First-principles data

[r2SCAN] trigonal barium zinc oxide [No. 152]: average linear thermal expansivity at room temperature = 9.8 ×10⁻⁶ K⁻¹, mean α_L (300–1000 K) = 10.9 ×10⁻⁶ K⁻¹, direction-averaged linear thermal expansivity at room temperature from a full quasi-harmonic calculation = 10.2 ×10⁻⁶ K⁻¹, average Gruneisen parameter at room temperature = 1.25, rate of pressure rise with temperature at constant volume at room temperature = 2.7 MPa/K, zero-point volume expansion = 0.66 % of volume
[r2SCAN] elemental gallium-I: average linear thermal expansivity at room temperature = 18.4 ×10⁻⁶ K⁻¹, direction-averaged linear thermal expansivity at room temperature from a full quasi-harmonic calculation = 21.0 ×10⁻⁶ K⁻¹, thermal expansivity due to electrons = 0.1 ×10⁻⁶ K⁻¹, average Gruneisen parameter at room temperature = 1.64, rate of pressure rise with temperature at constant volume at room temperature = 3.4 MPa/K, zero-point volume expansion = 0.56 % of volume; vs experiment: linear thermal expansion coefficient = 18 10⁻⁶/K (polycrystal, 298 K, CRC Handbook value), Grüneisen parameter = 2
[r2SCAN+rVV10] cubic ZnMg3Se4 [No. 215]: average linear thermal expansivity at room temperature = 6.0 ×10⁻⁶ K⁻¹, mean α_L (300–1000 K) = 6.7 ×10⁻⁶ K⁻¹, direction-averaged linear thermal expansivity at room temperature from a full quasi-harmonic calculation = 6.1 ×10⁻⁶ K⁻¹, average Gruneisen parameter at room temperature = 0.63, rate of pressure rise with temperature at constant volume at room temperature = 0.96 MPa/K, zero-point volume expansion = 0.47 % of volume
[r2SCAN] hexagonal close-packed zirconium: average linear thermal expansivity at room temperature = 6.0 ×10⁻⁶ K⁻¹, mean α_L (300–1000 K) = 6.3 ×10⁻⁶ K⁻¹, direction-averaged linear thermal expansivity at room temperature from a full quasi-harmonic calculation = 6.2 ×10⁻⁶ K⁻¹, thermal expansivity due to electrons = 0.1 ×10⁻⁶ K⁻¹, average Gruneisen parameter at room temperature = 0.98, rate of pressure rise with temperature at constant volume at room temperature = 1.7 MPa/K; vs experiment: linear thermal expansion coefficient = 5.78 10⁻⁶/K (hcp), Grüneisen parameter = 1.09